Computed values

monoclinic In4P6N12S (Cm, monoclinic) by r²SCAN → density of states effective mass for electrons 1.4 m_e, conduction-band effective DOS at 300 K 4.1e+19 cm^-3, energy separation to the next conduction band 0.19 eV, hole mass 1.9 m_e, density of states effective mass of holes 2.9 m_e, effective valence band density of states (300 K) 1.2e+20 cm^-3
Li2CN2 (I4/mmm) by r2SCAN shifted to the HSE06 gap → refractive index in the long-wavelength limit 1.68, optical dielectric constant 2.84, 589 nm refractive index 1.71, birefringence in the long-wavelength limit 0.533, birefringence Δn at 589 nm 0.571, V-number 38
rhombohedral RbNa2UBr6 (R3, rhombohedral) by r2SCAN+U → electric field gradient V_zz at Rb 1.94 ×10²¹ V/m², quadrupole asymmetry parameter for rubidium 0.00, Rb quadrupolar coupling magnitude 6.27 MHz, frequency of the uppermost Rb NQR line 3.13 MHz
TiTaMn4 (F-43m) by r²SCAN → second-order elastic constant C11 253 GPa, second-order elastic constant C12 69.4 GPa, second-order elastic constant C44 96.7 GPa
CrPt3 (P63/mmc) by r2SCAN+rVV10 → DOS near E_F (about ±0.4 eV) 1.234 states/eV per atom, electron spin polarization in an energy window around E_F 46.54 %, maximum atom-resolved spin moment 3.203 μ_B; vs measured: CrPt3 (Pm-3m): ordered moment = 2.88 μB (for Cr, polarized neutron diffraction)
trigonal AgZnGaF6 (P-31c, trigonal) by r²SCAN → convex hull distance ΔE_hull 20 meV atom⁻¹, E_coh per atom 3.79 eV atom⁻¹, calculated density 4.85 g cm⁻³
orthorhombic Ti2Rh5Ir (Amm2, orthorhombic) by r²SCAN → interband imaginary permittivity ε″ at 3 eV 35, interband imaginary permittivity ε″ at 5 eV 7.6
tetragonal Hf2Ni9Te (P4/mmm, tetragonal) by r²SCAN → number of electrons in occupied 5p states per Te atom 4.3, occupied Te 5p band center relative to the Fermi level -6.06 eV